We ran HSE06 hybrid DFT on Sr2NI (space group R-3m) and found that its calculated band-gap energy is 2.84 eV.
When an isolated sheet of Sn2ZrF8 (space group C2/m) (2-layer stack) is calculated with HISS, the calculated band-gap energy is 5.87 eV.
When Rh5Zn2InB2 (space group P4/mbm) is calculated with r2SCAN meta-GGA, the calculated band-gap energy is 0.00 eV.
When bulk MgGeO3 (Pbca) is measured, the optical gap is 5.68 eV (polycrystal, 295 K, diffuse reflectance). We ran HSE06 hybrid DFT on the (10-11) surface of ilmenite-type MgGeO3 (space group R-3) (12.3 Å film) and found that its calculated band-gap energy is 4.29 eV.
We ran HSE06 hybrid DFT on YCuZr2O6 (space group R-3m) and found that its calculated band-gap energy is 4.21 eV.
Measurements on unstrained LaAlO3 (perovskite, R-3c) find a band gap of 5.6 eV. When rhombohedral LaAlO3 (space group R-3c) (+0.75% shear strain between [1-100] and [11-20]) is calculated with GW (G₀W₀@HSE06) (remark: doubtful: the cell may not be fully relaxed), the calculated band-gap energy is 5.53 eV.
Experimentally, LaMnO3 (Pnma) has a band gap of 1.3 eV (orthorhombic perovskite). We ran HSE06 hybrid DFT on orthorhombic LaMnO3 (remark: The relaxation evened out unequal bonds, which can close an insulator's gap, so this zero is probably false) and found that its calculated band-gap energy is 0.00 eV.
We ran HSE06 hybrid DFT on Cd2SnS4 (space group I-42m) and found that its calculated band-gap energy is 2.67 eV.
We ran r2SCAN meta-GGA on Na4Be(NH2)6 (space group Fdd2) and found that its calculated band-gap energy is 2.76 eV.
We ran HSE06 hybrid DFT on a disordered solid solution of Bi0.75La0.25VO4 (space group I41/amd) and found that its calculated band-gap energy is 4.08 eV.
When TiGe3C4 (space group R3m) is calculated with SCAN+rVV10, the calculated band-gap energy is 1.12 eV.
When GdCdAsO (space group P4/nmm) (-0.8% equibiaxial strain in (001)) is calculated with r2SCAN meta-GGA, the calculated band-gap energy is 1.24 eV.
When Zn2SiSe4 (space group I-4) is calculated with r2SCAN+rVV10, the calculated band-gap energy is 2.29 eV.
We ran r2SCANh on MgMo2O4 (space group Fd-3m) and found that its calculated band-gap energy is 2.49 eV.
When GaAlN2 (space group R-3m) (pressure: 6 GPa) is calculated with r2SCAN meta-GGA, the calculated band-gap energy is 3.21 eV.
As measured, Ba3GeO (orthorhombic inverse perovskite, Pnma) has a band gap of 0.58 eV (ceramic, 300 K, diffuse reflectance). We ran HSE06 hybrid DFT on Ba3GeO (space group Imma) and found that its calculated band-gap energy is 0.31 eV.
When Cs2MnNp2S6 (space group C2/m) is calculated with r2SCAN+rVV10, the calculated band-gap energy is 1.01 eV.
When Pd4Au2Zn3 (space group C2/m) is calculated with r2SCAN meta-GGA, the calculated band-gap energy is 0.00 eV.
When the (11-20) face of MgSc4PdCu2 (space group R-3m) (film thickness 4.7 Å) is calculated with r2SCAN meta-GGA, the calculated band-gap energy is 0.00 eV.
We ran r2SCAN+SOC on the (100) face of Ag8As (space group I4/mmm) (film thickness 13.0 Å) and found that its calculated band-gap energy is 0.00 eV.
When Cs2NaInH6 (space group Fm-3m) is calculated with DFT-LDA, the calculated band-gap energy is 1.02 eV.
When BiAlV2O8 (space group P-3m1) is calculated with HSE06 hybrid DFT, the calculated band-gap energy is 3.91 eV.
We ran vdW-DF on RbScSe2 (space group R-3m) and found that its calculated band-gap energy is 1.54 eV.
We ran HISS on V2MoS5Te (space group P3m1) and found that its calculated band-gap energy is 0.00 eV.